With OFR2, we obtain for NbMoCuAl3 (space group P63mc) a density of electronic states g(E) within roughly 0.4 eV on either side of the Fermi level of 0.365 states/eV per atom. With r2SCAN, we obtain for Sr2CaGa2 (space group #166) (remark: metallic, and in good metals electrons carry most of the heat) a Pugh's ductility index (B/G) of 2.20, a longitudinal speed of sound of 3.50 km/s, a S-wave velocity VS of 1.86 km/s, a Debye velocity of 2.08 km/s, a TD of 198 K and a κL,min of 0.41 W/mK. With PBEsol, we obtain for CuAuGa2S4 (space group #82) a volume of 19.5 Å^3/atom. With r2SCAN, we obtain for SrZnSi (space group #187) a Sr-4d N(EF) per eV per Sr atom of 0.49, a Zn-3d N(EF) per eV per Zn atom of 0.013 and a Si-3p N(EF) per eV per Si atom of 0.30. With HSE06+D3(BJ), we obtain for BiSbSe2Te (space group #8) a hole effective mass (harmonic mean over directions) of 0.197 m0 and an excess enthalpy over a mechanical mixture of R3m Sb2Se2Te and R3m Bi2Se2Te of 2.014 meV atom⁻¹. With r2SCAN, we obtain for the (100) surface of LiNiRhSb (space group #129) (spin-unpolarized) an electron work function of 4.13 eV. With WC, we obtain for ordered PbSnS0.5Se1.5 (space group #25) (+0.75% [010] uniaxial strain) an energy relative to the unstrained structure of 0.711 meV atom⁻¹ and a stress along the uniaxial loading direction (positive for tension) of 1.030 GPa. With HSE06, we obtain for zinc-blende BP (space group F-43m) (-2% uniaxial strain along [110]) a computed smallest direct gap of 4.042 eV, an energy relative to the unstrained structure of 6.234 meV atom⁻¹ and a stress along the uniaxial loading direction (positive for tension) of -8.614 GPa. As measured, BP (F-43m) has a smallest direct gap of 4.25 eV (film, photo- and electroreflectance). With DD-RSH-CAM, we obtain for LiZnP (space group #216) (under biaxial strain of -2% in the (111) plane) a computed smallest direct gap of 2.728 eV. Calculations on a-Si0.59Al0.25La0.16O1.15N0.43 with r²SCAN+rVV10 (remark: a learned potential made the glass; this method failed its lab check; its conductivities tend to be low) yield an Allen-Feldman thermal conductivity at 600 K of 1.07 W/mK. Calculations on Sm2Pt2O7 (space group Fd-3m) with r2SCAN yield a BTE-calculated LTC along the a axis at 300 K using r2SCAN of 16.30 W/mK, a BTE-calculated b-direction phonon thermal conductivity κph at 300 K in r2SCAN of 16.30 W/mK, a lattice contribution to the c-axis thermal conductivity at 300 K from Boltzmann transport theory at the r2SCAN level of 16.30 W/mK, a phonon mean-free-path at a normalised accumulated thermal conductivity of 0.5 at 300 K (Peierls–Boltzmann equation, r²SCAN) of 204.4 nm, an average lattice thermal conductivity κL at 300 K without isotope scattering (Boltzmann transport equation, r2SCAN) of 16.60 W/mK and a four-phonon contribution to the total scattering rate of heat-carrying phonons at 300 K (BTE, r2SCAN) of 5.7 %. With r²SCAN+U, we obtain for RbWO(P2O7) (space group P21/c) a per-atom electron population of the occupied Rb(4p) states of 6.0, an occupied Rb 4p band centre relative to the VBM of -9.67 eV, a per-atom electron population of the occupied W(5d) states of 3.3, an occupied W 5d band centre relative to the VBM of -4.92 eV, a per-atom electron population of the occupied P(3p) states of 1.1 and an occupied P 3p band centre relative to the VBM of -7.02 eV. With PBEsol, we obtain for In3GaAlAs5 (space group Cm) an E_f of -0.26 eV/atom. Calculations on ordered Ta0.5Nb0.5As0.5P0.5 (space group #7) (under biaxial strain of +1.5% in the (010) plane) with PBEsol yield a lowest optical phonon frequency at Γ (imaginary shown as negative) of 114.5 cm^-1. Calculations on Cd on the Ag site in CsAg5Te3 (space group #136) (at (0.18, 0.82, 0), Wyckoff 4g, synthesis conditions most conducive to this defect) with r²SCAN+rVV10 with HSE06 band edges yield a midgap formation energy of 0.27 eV. Calculations on LuN(100) (Fm-3m)/Lu2Si2O7(110) (C2/m) with r²SCAN+rVV10 yield a W_sep of 1.51 J/m2, a shortest interfacial contact distance of 2.21 Å and an interface dipole potential step ΔV of -0.559 eV. With r2SCAN, we obtain for ScCo2CP (space group #63) an unscreened intraband plasma energy of 2.87 eV, a lowest principal unscreened plasma frequency of 2.75 eV, a lowest plasmon energy of 19.95 eV, a solar absorptance of an opaque sample of 47 %, a light transmittance τv of a 10 nm layer of 24 % and a width of the hyperbolic region of 0.00 eV. With r²SCAN + SOC, we obtain for Ba2Sn3S8 (space group #12) a spin-orbit-induced spin splitting in the valence band of 0.00 meV, a spin-splitting coefficient αVB of 0.00 eV Å, a conduction-band spin splitting Δc of 0.00 meV and a conduction band spin splitting parameter αc of 0.00 eV Å. Calculations on B3 BeSe (temp. 600 K) with r2SCAN yield a third-order anharmonic force in classically sampled thermal configurations as a percent of the harmonic force of 22, a four-phonon percentage of the total scattering rate of heat-carrying phonons of 23 and a percentage of κ_lat carried by phonon coherences of 0.00. Calculations on B on Si's site next to Sn on Si's site in diamond cubic Si (space group Fd-3m) with HSE06 yield an Eb (> 0 is attractive) for (B_Si-Sn_Si)′ formed from B_Si′ + Sn_Si^{×} of 0.18 eV. Calculations on BaRuGe2 (space group P21/m) with r2SCAN yield a lightness (L*) of 75, an a* of 0.00, a color parameter b* of 4 and a chroma (C*ab) of 4. Calculations on Sc8C3NSe3 (space group R-3m) with r2SCAN yield an optical absorption per unit volume of a small spherical particle in water between 400 and 700 nm of 12 μm²/μm³ and an optical absorption per unit volume of a small spherical particle in water between 700 and 1350 nm of 6.5 μm²/μm³. Calculations on the (10-10) surface of Gd2CBr (space group P63/mmc) (ending in Br (out of Gd2Br) over 2 Gd (out of Gd2Br) and 2 C) with r2SCAN yield a surface energy γ of 1.02 J/m2. With r²SCAN+rVV10, we obtain for C14H15ClN2 (space group P21) an energy separation ΔE to the next valence band of 0.00 eV. With PET-MAD-S 1.6 (machine-learned potential), we obtain for ordered Zr0.5Ti0.5GeTe (space group #99) a volume of 21.1 Å^3/atom. Calculations on BaGa2Al2 (space group #139) with r2SCAN yield a width of the hyperbolic region of 0.00 eV and a mean ε2 over 800–2500 nm (interband only, no Drude term) of 26. Calculations on ScSe2 (space group #12) with r2SCAN yield a per-atom electron population of the occupied Sc(3d) states of 1.6, a per-atom electron population of the occupied Se(4p) states of 4.6 and an occupied Se 4p band centre relative to the VBM of -2.44 eV. Calculations on TbAl3 (space group #166) with r2SCAN yield a plasma energy of 4.20 eV, an rms electron group velocity at EF of 6.58 ×10⁵ m/s, a λ × ρ0 of 19.2 ×10⁻¹⁶ Ω m², a smallest principal plasma frequency of 4.16 eV, a largest principal plasma frequency of 4.30 eV and a ρ × λ (best axis) of 18.9 ×10⁻¹⁶ Ω m². With r2SCAN, we obtain for Tl2Mn2TiSe4 (space group #12) an E_f of -0.86 eV/atom. With rVV10, we obtain for wolframite-type MgWO4 (space group P2/c) a stiffness matrix element C33 of 274 GPa, a stiffness matrix element C44 of 72.6 GPa and a stiffness matrix element C66 of 41.7 GPa. Calculations on the a-Al2O3/largely disordered NiZr interface, interfacial oxygen 4.5 nm⁻² with r²SCAN with HSE06 band edges (remark: a learned potential made the glass; doubtful) yield a φBp of 4.608 eV. Calculations on Sc5Ge2 (space group #72) with r2SCAN yield an E_f of -0.57 eV/atom.